| Crystal | Space group | System | Method | Remark | Result | observed |
|---|---|---|---|---|---|---|
| spinel CdY₂S₄ | - | - | PBEsol | doubtful | static dielectric constant κ 14.3 | - |
| antifluorite disodium telluride | - | - | GW (G₀W₀@PBEsol) | - | theoretical direct gap Eg,dir 3.420 eV | - |
| Ti₂Au₂Al | No. 139 | - | PBEsol | - | theoretical Eg 0.00 eV | - |
| TlHgF₃ | No. 63 | - | HSE06 | - | net spin moment 0.00 Bohr magnetons per atom | - |
| KRh₂P₂ | No. 139 | - | PBEsol | - | lattice parameter a 3.879 Å; lattice parameter c 12.91 Å; crystal density 5.245 g/cm³; mean NN distance 2.530 Å | a = 3.884 Å |
| CoPtNi₆ | No. 123 | - | EAM (force field) | - | bulk modulus 194 GPa | - |
| beta-lithium orthophosphate | - | - | HSE06 | - | theoretical Eg^dir 8.21 eV | Li3PO4 (γ, Pnma): band gap = 8.0 eV (single crystal) |
| NaVN₂ | No. 122 | - | r2SCAN | - | net spin moment 0.00 Bohr magnetons per atom | - |
| HfZrS₄ | No. 12 | isolated sheet, N = 2 layers | optB88-vdW | - | harmonic mean of the directional hole effective masses 0.264 m_e | - |
| NaLi₂Br₃ | No. 164 | - | r2SCAN | - | volume per atom 22.5 Å^3/atom | - |
| GeSbI₂ | No. 164 | - | HSE06 | - | theoretical Eg 0.27 eV | - |
| KIBr₄ | No. 140 | - | r2SCAN+rVV10 | - | volume per atom 35.7 Å^3/atom | - |